DFT results

* tetragonal BaZnGa2Ge [I-4m2, #119]: SevenNet-0 (machine-learned potential) elastic stiffness coefficient c44 8.00 GPa, Poisson's ratio (Voigt–Reuss–Hill average) 0.405, aggregate compressional wave velocity VP 3.041 km s⁻¹, speed of sound (shear waves, polycrystal) 1.215 km s⁻¹, Debye temperature derived from elastic moduli 143.7 K
* rhombohedral Sc4CoAg2Ga [R-3m, #166]: PET-OMat-S (machine-learned potential) elastic stiffness coefficient c44 29.94 GPa, Poisson's ratio (Voigt–Reuss–Hill average) 0.340, aggregate compressional wave velocity VP 4.689 km s⁻¹, speed of sound (shear waves, polycrystal) 2.311 km s⁻¹, Debye temperature derived from elastic moduli 291.0 K
* tetragonal InGaAl2P4 [P-4m2, #115]: PET-OMAD-S (machine-learned potential) elastic stiffness coefficient c44 48.65 GPa, Poisson's ratio (Voigt–Reuss–Hill average) 0.288, estimated Vickers hardness (empirical correlation) 5.705 GPa, aggregate compressional wave velocity VP 6.025 km s⁻¹, speed of sound (shear waves, polycrystal) 3.287 km s⁻¹, Debye temperature derived from elastic moduli 392.4 K
* YPt2Ge2 [P4/nmm]: PET-OMat-S (machine-learned potential) elastic stiffness coefficient c44 42.37 GPa, Poisson's ratio (Voigt–Reuss–Hill average) 0.421, aggregate compressional wave velocity VP 3.730 km s⁻¹, speed of sound (shear waves, polycrystal) 1.378 km s⁻¹, Debye temperature derived from elastic moduli 175.3 K
* rhombohedral Zr2RuCo3 [R-3m, #166]: MACE-MPA-0 (machine-learned potential) elastic stiffness coefficient c44 49.01 GPa, Poisson's ratio (Voigt–Reuss–Hill average) 0.369, aggregate compressional wave velocity VP 5.219 km s⁻¹, speed of sound (shear waves, polycrystal) 2.377 km s⁻¹, Debye temperature derived from elastic moduli 326.4 K
* tetragonal Mg5GaSn [P4/mmm, #123]: PET-OMAD-S (machine-learned potential) elastic stiffness coefficient c44 17.06 GPa, Poisson's ratio (Voigt–Reuss–Hill average) 0.327, aggregate compressional wave velocity VP 4.334 km s⁻¹, speed of sound (shear waves, polycrystal) 2.197 km s⁻¹, Debye temperature derived from elastic moduli 262.0 K
* cubic TiNb3 [Fm-3m, #225]: GGA-PBEsol elastic stiffness coefficient c44 16.98 GPa, ħω_p (directional average) 7.845 eV, (ρλ)_avg over directions 3.970 10⁻¹⁶ Ω m², Poisson's ratio (Voigt–Reuss–Hill average) 0.427, aggregate compressional wave velocity VP 4.994 km s⁻¹, speed of sound (shear waves, polycrystal) 1.782 km s⁻¹
* hexagonal RbZnSb [P63/mmc, #194]: SevenNet-0+D3(BJ) (machine-learned potential) elastic stiffness coefficient c44 7.10 GPa, Poisson's ratio (Voigt–Reuss–Hill average) 0.322, aggregate compressional wave velocity VP 2.744 km s⁻¹, speed of sound (shear waves, polycrystal) 1.406 km s⁻¹, Debye temperature derived from elastic moduli 147.1 K
* tetragonal Re2IrNi3Ga2 [P-4m2, #115]: SevenNet-l3i5 (machine-learned potential) (remark: doubtful: it relaxed to a cell whose proportions differ from the given one's by over 8%) elastic stiffness coefficient c44 63.97 GPa, Poisson's ratio (Voigt–Reuss–Hill average) 0.415
* Ir3RuCu2 [P4mm]: SevenNet-l3i5 (machine-learned potential) elastic stiffness coefficient c44 111.3 GPa, Poisson's ratio (Voigt–Reuss–Hill average) 0.324, aggregate compressional wave velocity VP 4.212 km s⁻¹, speed of sound (shear waves, polycrystal) 2.151 km s⁻¹, Debye temperature derived from elastic moduli 298.6 K
* tetragonal MgZr2Zn [P4/mmm, #123]: PET-MAD-S 1.6 (machine-learned potential) elastic stiffness coefficient c44 60.12 GPa, Poisson's ratio (Voigt–Reuss–Hill average) 0.335, aggregate compressional wave velocity VP 4.416 km s⁻¹, speed of sound (shear waves, polycrystal) 2.201 km s⁻¹, Debye temperature derived from elastic moduli 270.3 K
* hexagonal ScPdSi [P-62m, #189]: MACE-MPA-0 (machine-learned potential) elastic stiffness coefficient c44 87.06 GPa, Poisson's ratio (Voigt–Reuss–Hill average) 0.270, aggregate compressional wave velocity VP 5.920 km s⁻¹, speed of sound (shear waves, polycrystal) 3.324 km s⁻¹, Debye temperature derived from elastic moduli 432.0 K [lab value: ScPdSi (orthorhombic TiNiSi type, Pnma): Debye temperature 354 K (calorimetric, heat capacity)]